compound	symmetry	system	method	remark	volume [Å^3/atom]	observed
K2MnO3	C2/c	-	r²SCAN+U	-	15	-
Ni6Ge2P	P-62m	-	GGA-PBEsol	-	11	-
RuTe2	Pa-3	-	GGA-PBEsol	-	22	volume 21.75 Å³/atom (diffraction)
YbPdAl	Cmcm	-	r2SCAN meta-GGA	-	20	-
δ-Al3Ni2	-	-	GGA-PBE	-	14	-
SbAsFeGaO6	R3	superlattice with a 2 + 2 repeat	GGA-PBE	not the ground state	14	-
InGa3O6	R3	-	MACE-MPA-0+D3(BJ) (machine-learned potential)	-	11	-
TiWCuNi	F-43m	-	GGA-PBEsol	-	13	-